Computed values

compound; symmetry; case; functional; result; experiment
In2SbSe2; P-3m1, No. 164; -; r2SCAN+rVV10, harmonic; "ratio of the lowest phonon gap's upper edge to its lower (1 if there is no gap) by r2SCAN 1.25; zero-point energy by r2SCAN 23.2 meV per atom; vibrational entropy at 298 K by r2SCAN 215.0 J/(mol K)"; -
CuIn2; Fm-3m; -; PET-OMAD-S (machine-learned potential); "mean linear thermal expansion coefficient at 300 K 24.32 10⁻⁶/K; mean Grüneisen parameter at 300 K 2.455; heat capacity at constant pressure at 300 K 76.68 J/(mol K); entropy at 298.15 K 127.29 J/(mol K)"; -
In2SnSe4; C2/m, No. 12; -; r2SCAN+rVV10; "energy above hull 38 meV/atom; cohesive energy 3.38 eV/atom; states at Fermi level 0.04 per eV per atom; unenhanced Sommerfeld coefficient 0.63 mJ/(mol K²); density 5.85 g/cm³; formation energy with spin-orbit coupling -0.576 eV/atom"; -
Pd15AgSn4; P4/mmm, No. 123; -; PBEsol+DMFT; electronic heat capacity coefficient γ 16.62 mJ/(mol K²); -
AlB2-type NbB2; P6/mmm; -; PBEsol+DMFT; electronic heat capacity coefficient γ 2.565 mJ/(mol K²); Sommerfeld coefficient 2.22 mJ/(mol K²) (roughly, below 10 K, by relaxation calorimetry, on a polycrystal)
Ni3Cu7 (010) surface; C2/m, No. 12; 3.5 Å film; PBEsol+DMFT; electronic heat capacity coefficient γ 32.39 mJ/(mol K²); -
W3Rh; Immm; on the lattice of W3Ag; PBEsol+DMFT; electronic heat capacity coefficient γ 9.720 mJ/(mol K²); -
LiSmEu2O4; Pnma, No. 62; -; r²SCAN; "isochoric heat capacity (50 K) 39.2 J/(mol K); isochoric heat capacity (100 K) 85.6 J/(mol K); isochoric heat capacity (200 K) 144.0 J/(mol K); isochoric heat capacity (298 K) 168.8 J/(mol K); isochoric heat capacity (600 K) 190.4 J/(mol K); isochoric heat capacity (1000 K) 196.0 J/(mol K)"; -